Calculated properties

1. orthorhombic titanium beryllium aluminum boride (Ti2BeAlB) (space group Immm, #71): r2SCAN meta-GGA volume 12.2 Å³ per atom
2. tetragonal At4 Cl1 Cs5 (space group P4/m, #83), non-spin-polarized: r2SCAN+rVV10 volume 46.8 Å³ per atom
3. tetragonal intermetallic TiPd2 (space group I4/mmm, #139): GGA-PBEsol volume 14.9 Å³ per atom
4. Zr2Pd2In (space group P4/mbm): r2SCAN meta-GGA volume 19.3 Å³ per atom
5. rhombohedral potassium thallium oxide (KTlO2) (space group R-3m, #166): DFT-LDA volume 14.9 Å³ per atom
6. B2 AuZn (space group Pm-3m, #221): GGA-PBE volume 16.2 Å³ per atom [expt.: volume 16.23 Å³/atom (diffraction)]
7. tetragonal intermetallic TiCo3 (space group I4/mmm, #139): r2SCAN meta-GGA volume 11.8 Å³ per atom [expt.: TiCo3 (Pm-3m): volume 11.80 Å³/atom (diffraction)]
8. tetragonal hafnium niobium carbide (HfNbC2) (space group P4/mmm, #123): GGA-PBE volume 11.9 Å³ per atom
9. rhombohedral Li3V2(PO4)3: r2SCAN+U volume 11.3 Å³ per atom [expt.: Li3V2(PO4)3 (P21/c): volume 11.12 Å³/atom (diffraction)]
10. trigonal intermetallic AgCuTi (space group P3m1, #156): PET-OMat-S (machine-learned potential) volume 15.7 Å³ per atom
11. Sc2SeN (space group P4/mmm): PET-OMAD-S (machine-learned potential) volume 15.4 Å³ per atom
12. orthorhombic Br2 Cs1 F1 (space group Cmcm, #63): r2SCAN+rVV10 volume 34.5 Å³ per atom